Computed values

Formula & Space group & Functional & Theoretical least direct gap with spin-orbit coupling [eV] & experimental value \\
\hline
cesium lithium hafnium telluride Cs$_{2}$Li$_{2}$HfTe$_{4}$ & C222, no. 21 & r²SCAN+rVV10 & 2.26 & - \\
thallium calcium oxide Tl$_{2}$Ca$_{2}$O$_{5}$ & Cmc2$_{1}$, no. 36 & r2SCAN meta-GGA & 1.53 & - \\
LiLaTe2 & Pmmn & r²SCAN+rVV10 & 0.98 & - \\
Pb5(PO4)3I & P63/m & r2SCAN meta-GGA & 2.16 & - \\
SbF$_{3}$ & Ama2, no. 40 & r²SCAN+rVV10 & 5.21 & - \\
Rb2Ba2US6 & C2/m & r²SCAN+rVV10 & 1.10 & - \\
tetragonal BiLaOS$_{2}$ & - & r²SCAN+rVV10 & 0.48 & band gap 1.0 eV (tetragonal layered, CeOBiS2 type, powder, diffuse reflectance) \\
SbBO$_{3}$ & C2/c, no. 15 & r²SCAN+rVV10 & 3.90 & - \\
LaAg2BiO2S2 & P4mm & r2SCAN meta-GGA & 0.94 & - \\
yttrium tantalum oxide YTa$_{3}$O$_{9}$ & P1, no. 1 & r2SCAN meta-GGA & 3.43 & - \\
Rb2Tl3InBr6 & C2/m & r²SCAN+rVV10 & 2.38 & - \\
Ag3SbCl2F6 & C2/m & r2SCAN meta-GGA & 1.86 & - \\